Tl6CoO4 [P42/nmc] by r²SCAN -> largest local spin magnetic moment μ_spin 2.590 Bohr magnetons
cadmium manganese chloride (CdMnCl4), 2D form, +2% uniaxial strain in its plane, at right angles to a shortest lattice vector by PBEsol -> largest local spin magnetic moment μ_spin 4.327 Bohr magnetons, strain-induced change in total energy 1.078 meV atom⁻¹, 2D uniaxial stress σ (positive in tension) 0.575 N/m
CrPCl, 2D form, two layers, turned 180°, P over Cl by LDA -> largest local spin magnetic moment μ_spin 2.159 Bohr magnetons
Fe2CoNi2 intermetallic [No. 107], Al-for-Fe substitution (next to 8 Fe and 4 Ni), 25% Al by PBEsol -> largest local spin magnetic moment μ_spin 2.288 Bohr magnetons
barium manganese arsenide (BaMn2As2) [No. 139], +3% biaxial strain in the (110) plane by r²SCAN -> largest local spin magnetic moment μ_spin 3.708 Bohr magnetons; vs lab value: unstrained BaMn2As2 (tetragonal ThCr2Si2-type, I4/mmm): ordered moment 3.88 μB (for Mn, 10 K, neutron powder diffraction)
H4MnO2Cl2 [No. 12] by LDA (remark: not the ground state) -> largest local spin magnetic moment μ_spin 4.797 Bohr magnetons
KMgNiO6I [No. 149], +2.4% biaxial strain in the (0001) plane by PBEsol+U -> largest local spin magnetic moment μ_spin 1.715 Bohr magnetons
GdCdZn10 [Imma] by PBE+U -> largest local spin magnetic moment μ_spin 6.950 Bohr magnetons
yttrium chromium boride (Y3CrB7) [No. 63] by PBE -> largest local spin magnetic moment μ_spin 1.090 Bohr magnetons
manganese oxide (MnO) [No. 166] by LDA -> largest local spin magnetic moment μ_spin 4.505 Bohr magnetons; vs lab value: ordered moment 4.61 μB (for Mn, 2 K, neutron powder diffraction)
SbFeO2F2 [C2/c], -1% biaxial strain in the (100) plane by r²SCAN -> largest local spin magnetic moment μ_spin 4.160 Bohr magnetons, strain-induced change in total energy 1.603 meV atom⁻¹, mean in-plane normal stress in the tension-positive convention -1.508 GPa
CoNi2TeO6 [R3] by PBE -> largest local spin magnetic moment μ_spin 2.486 Bohr magnetons